First-principles data

[r2SCAN] GaAuSc (space group P-62m): average volume of scandium atoms by Bader partitioning = 11.1 Å^3, average volume of gold atoms by Bader partitioning = 26.2 Å^3, average volume of gallium atoms by Bader partitioning = 17.3 Å^3
[r²SCAN+U] K4Cu4OCl10 (space group C2/c): V/N = 25 Å³ per atom [measured: volume = 24.91 Å³/atom (diffraction)]
[r2SCAN] Cu2SiS3 (space group Cmc21), at 600 K: lattice thermal conductivity κL in the a direction = 2.6 W m-1 K-1, LTC along the b-axis = 2.6 W m-1 K-1, lattice thermal conductivity along the c axis = 2.8 W m-1 K-1
[r2SCAN] Mn3CrSc2 (space group C2): nearest-neighbour Cr–Mn distance = 2.54 Å, NN Mn–Mn separation = 2.58 Å, nearest-neighbour Sc–Cr distance = 2.99 Å
[r2SCAN] SnPdGdLi (space group F-43m): splitting between the top valence band and the next same-spin band = 0.23 eV
[r²SCAN with hybrid band edges] amorphous SiO2–InGaAs2 interface (remark: a learned potential made the glass; this method failed its lab check): conduction-band offset ΔEc (insulator relative to the semiconductor) = 4.735 eV, valence-band offset ΔEv (barrier for holes) = 4.574 eV
[r2SCAN] HoIr2Si2 (space group P4/nmm), (100) surface, ending in HoIr2Si2 over HoIr2Si2: direction-averaged surface stress (tensile positive) = 2.4 N/m
[r2SCAN] Pd5MnS (space group P4/mmm): Mn 3d PDOS at EF (states/eV/Mn atom) = 0.080, Pd 4d PDOS at EF (states/eV/Pd atom) = 0.33, S 3p PDOS at EF (states/eV/S atom) = 0.54
[r2SCAN] SrNi2P4 (space group I4/mmm): CIE L* = 70, colour parameter a* = 2, CIE b* = 4, chroma C* = 4
[r²SCAN+D3(BJ)] MoSeTe (space group Pnnm), freestanding sheet, 1L: cleavage energy Ecl = 0.4 J/m2
[PBEsol] AlIn4As2P3 (space group Imm2): lowest optical-branch frequency at the BZ center (negative for an imaginary mode) = 44.91 1/cm, mean κ_lat (T = 300 K) = 16.70 W m-1 K-1, directionally averaged lattice thermal conductivity at 300 K without isotope scattering = 16.74 W m-1 K-1
[r2SCAN] orthorhombic perovskite sodium metatantalate (space group Pnma): rms vibrational amplitude of O in the a direction at 298 K = 0.086 Å, root mean square displacement (RMSD) of O along the crystallographic b axis at 298 K = 0.085 Å, root mean square atomic displacement (O, ∥ c, 298 K) = 0.083 Å
[r²SCAN+U+rVV10] CoCl2·H2O (space group Pna21): net magnetization = 0.0 μ_B/atom
[r²SCAN+SOC] RhCo6Fe5 (space group Cmmm): spin contribution to the magnetization = 2.23 T
[r2SCAN] CsTlSe2O8 (space group R-3): me* = 0.75 mₑ
[r2SCAN] CuTmCaSe2S (space group Cmcm): VB1–VB2 splitting = 0.00 eV